{"compound": "Sr2H3I", "space_group": "P-3m1", "method": "r²SCAN", "molar heat capacity at constant volume at 50 K [J/(mol K)]": 43.2, "molar heat capacity at constant volume at 100 K [J/(mol K)]": 64.8, "molar heat capacity at constant volume at 200 K [J/(mol K)]": 83.4, "molar heat capacity at constant volume at 298 K [J/(mol K)]": 100.2, "molar heat capacity at constant volume at 600 K [J/(mol K)]": 130.2, "molar heat capacity at constant volume at 1000 K [J/(mol K)]": 141.6}
{"compound": "tetragonal Ba2Cu3O4F2", "space_group": "I4/mmm", "method": "r²SCAN", "molar heat capacity at constant volume at 50 K [J/(mol K)]": 66, "molar heat capacity at constant volume at 100 K [J/(mol K)]": 140, "molar heat capacity at constant volume at 200 K [J/(mol K)]": 208, "molar heat capacity at constant volume at 298 K [J/(mol K)]": 236, "molar heat capacity at constant volume at 600 K [J/(mol K)]": 263, "molar heat capacity at constant volume at 1000 K [J/(mol K)]": 271}
{"compound": "Cu2HgSnTeSe3", "space_group": "Cm", "method": "r2SCAN+rVV10", "molar heat capacity at constant volume at 50 K [J/(mol K)]": 88.0, "molar heat capacity at constant volume at 100 K [J/(mol K)]": 149.6, "molar heat capacity at constant volume at 200 K [J/(mol K)]": 184.0, "molar heat capacity at constant volume at 298 K [J/(mol K)]": 192.0, "molar heat capacity at constant volume at 600 K [J/(mol K)]": 197.6, "molar heat capacity at constant volume at 1000 K [J/(mol K)]": 199.2}
{"compound": "delta′-strontium metasilicate (SrSiO3)", "space_group": "P21/c", "method": "r²SCAN", "molar heat capacity at constant volume at 50 K [J/(mol K)]": 16.0, "molar heat capacity at constant volume at 100 K [J/(mol K)]": 40.0, "molar heat capacity at constant volume at 200 K [J/(mol K)]": 70.0, "molar heat capacity at constant volume at 298 K [J/(mol K)]": 87.0, "molar heat capacity at constant volume at 600 K [J/(mol K)]": 110.5, "molar heat capacity at constant volume at 1000 K [J/(mol K)]": 119.0, "measured": "SrSiO3 (C2/c): heat capacity 88.5 J/(mol K) (298.15 K, evaluated compilation)"}